rhombohedral Sr₃Rh₇Cu₂ in R-3m, no. 166 by r²SCAN => states at the Fermi level 0.75 per eV per atom
TiSnSe2 in P63/mmc by r²SCAN => wavelength (dip in reflectance) 420 nm, reflectance (dip in reflectance) 30 %
tetragonal Y₂Pd₃ZnAl₄ in P-4m2, no. 115 by r²SCAN => volume 18.4 Å³ per atom
Mn₀.₇₅Nb₀.₂₅Rh in Pm-3m, no. 221, random-alloy phase by r²SCAN => energy of formation -0.48 eV per atom
orthorhombic Na₂CuSb in Cmcm, no. 63, temperature: 600, bands: hse06, carriers: holes, doping: 19 by AMSET without the carriers' screening of phonons (r²SCAN's bands fitted to HSE06's, with spin-orbit coupling) => Seebeck coefficient with 10¹⁹ holes per cm³ at 600 K by AMSET 331 μV/K, peak power factor with holes at 600 K by AMSET 8.0 μW/(cm K²), peak power factor with holes at 600 K by AMSET along the best axis 38.5 μW/(cm K²), ratio of the best axis's peak power factor with holes at 600 K by AMSET to the worst axis's at that doping 1000, peak figure of merit with holes at 600 K for an assumed lattice 0.35
Pnma Ca₂Sn(100) grown on Fm-3m PbSe(100) by r²SCAN+rVV10 => work of separation 0.95 J/m², shortest distance across 2.79 Å
In2TeO6 in P321, (11-20) surface, ending in 2 In over 2 O, from the bulk band edges by r²SCAN => surface electron affinity 5.36 eV
Hg2SnSiP4 in I-4, (110) surface, ending in HgSiP2 over P, from the bulk band edges by r²SCAN => surface electron affinity 4.62 eV
rhombohedral BaCa₂Pd₉ in R-3m, no. 166 by r²SCAN => mean Bader basin volume (Ba) 23.1 Å³, mean Bader basin volume (Ca) 13.5 Å³, mean Bader basin volume (Pd) 19.7 Å³
orthorhombic Y₃Au₂Zn₂Si₄ in Immm, no. 71 by r²SCAN => field gradient Vzz (Zn) -1.87 ×10²¹ V/m², field gradient's asymmetry (Zn) 0.92, quadrupole coupling size (Zn) 5.51 MHz, highest NQR line (Zn) 1.47 MHz
rhombohedral Na₃Li₃CoCl₈ in R-3m, no. 166 by r²SCAN+U => hole mass (in the ab plane) 2.5 m_e, hole mass (along c) 4.6 m_e
orthorhombic ScSbTe₃ in Pnma, no. 62 by HSE06 + SOC => undoped Seebeck coefficient (600 K) -178 μV/K, undoped Seebeck coefficient (900 K) -112 μV/K
orthorhombic LaScSe₃ in Pnma, no. 62 by HSEsol => energy of formation -2.15 eV per atom
monoclinic Ba₃SrY₈Cu₄O₂₀ in Pm, no. 6 by r²SCAN => electron mass (along b) 4.5 m_e, electron mass (along c) 16 m_e
orthorhombic CuGaTeSe in I2₁2₁2₁, no. 24, point defect Fe_Cu by the study of a defect (r²SCAN+rVV10, along one configuration coordinate) => width of the defect's emission band at half its height, at 300 K 0.16 eV
YAlO3 in Pnma, Zr on Y's site by HSE06 => zero phonon line (hole capture at charge 0) 5.47 eV, relaxation energy (hole capture at charge 0) 1.10 eV, mean phonon energy (hole capture at charge 0) 71 meV, lower bound on the Huang Rhys factor (hole capture at charge 0) 15.6, classical barrier to nonradiative capture (hole capture at charge 0) 4.34 eV, emission peak if radiative (hole capture at charge 0) 4.37 eV
cubic BN in F-43m, no. 216, interstitial Au diffusion, zinc-blende, singly positive by r²SCAN => migration barrier (in all three dimensions) 3.71 eV
Li3La2PuSe6 in C2/m by r²SCAN+rVV10 shifted to the HSE06 gap => refractive index at 589 nm (nearly perpendicular to the ab plane) 2.40, refractive index at 589 nm (along b) 2.54, refractive index at 589 nm (at 5° from a) 2.55
Rb2K2OI2 in I4/mmm, O vacancy by r²SCAN+rVV10 with HSE06 band edges (remark: further charges may be stable) => zero phonon line (electron capture at charge +2) 1.99 eV, relaxation energy (electron capture at charge +2) 0.50 eV, mean phonon energy (electron capture at charge +2) 16 meV, lower bound on the Huang Rhys factor (electron capture at charge +2) 31.8, classical barrier to nonradiative capture (electron capture at charge +2) 1.12 eV, emission peak if radiative (electron capture at charge +2) 1.49 eV
monoclinic FeCr₂Se₄ in C2/m, no. 12 by r²SCAN => electrons per atom (filled shells, Fe 3d) 6.4, band centre from the valence band top (filled shells, Fe 3d) -3.33 eV, electrons per atom (filled shells, Cr 3d) 4.8, band centre from the valence band top (filled shells, Cr 3d) -2.40 eV, electrons per atom (filled shells, Se 4p) 4.7, band centre from the valence band top (filled shells, Se 4p) -3.32 eV
orthorhombic MoRu₃ in Imm2, no. 44 by r²SCAN => interband ε2 (0.5 eV) 125, interband ε2 (0.75 eV) 64, interband ε2 (1 eV) 50, interband ε2 (1.25 eV) 49, interband ε2 (1.5 eV) 44, interband ε2 (2 eV) 46
cubic Dy₂O₃ in Ia-3, no. 206 by LDA => volume 14.3 Å³ per atom [measured: volume = 15.01 Å³/atom (diffraction)]
trigonal ZnMn₃Te₄ in P-3m1, no. 164 by r²SCAN+rVV10 => density 5.21 g/cm³, energy above competing phases 49 meV/atom, cohesive energy 3.27 eV/atom
orthorhombic ZrAt₂Br in Cmcm, no. 63 by r²SCAN+rVV10 => permittivity at 633 nm (ε1) 5.8, permittivity at 633 nm (ε2) 0.46
cubic V₃In in Pm-3n, no. 223 by BEEF-vdW => lowest optical phonon at the zone centre (negative if imaginary) 62.49 cm⁻¹
monoclinic Mg₃Al₁₄O₂₄ in Cm, no. 8, point defect Mg_Al, 4b position, fractional coordinates 0.0, 0.25, 0.38, optimal growth conditions for forming the defect by r²SCAN with HSE06 band edges (remark: further charges may be stable) => formation energy with Fermi level in mid gap -0.38 eV
trigonal NaLiTiF₆ in P312, no. 149 by G0W0+BSE => binding energy of the lowest direct exciton 3.609 eV, energy of the lowest bright exciton 7.093 eV, refractive index at 589 nm with excitons 1.507
rhombohedral Sc₈P₃Se₄S in R-3m, no. 166 by r²SCAN => electrons per atom (filled shells, Sc 3d) 1.9, band centre from the Fermi level (filled shells, Sc 3d) -3.34 eV, electrons per atom (filled shells, P 3p) 4.1, band centre from the Fermi level (filled shells, P 3p) -3.69 eV, electrons per atom (filled shells, Se 4p) 4.8, band centre from the Fermi level (filled shells, Se 4p) -4.70 eV
Sc5Ni4Zn in P4/mmm, (110) surface, 8.9 Å film by r²SCAN => work function 3.57 eV
monoclinic Dy(OH)₂Cl in P2₁/m, no. 11, at T = 300 K by r²SCAN+rVV10 => median speed (heat carriers along the worst direction) 1.6 km/s, median lifetime (heat carriers along the worst direction) 14 ps
tetragonal La₂Co₃As₄ in P-4m2, no. 115 by r²SCAN => elastic constant (C11) 209 GPa, elastic constant (C12) 58.9 GPa, elastic constant (C13) 69.6 GPa, elastic constant (C33) 142 GPa, elastic constant (C44) 71.9 GPa, elastic constant (C66) 66.8 GPa
(100) monoclinic GeAsTe₃ surface in P2₁/m, no. 11, top layer a half layer of Ge, then Te by r²SCAN+rVV10 => work function 4.67 eV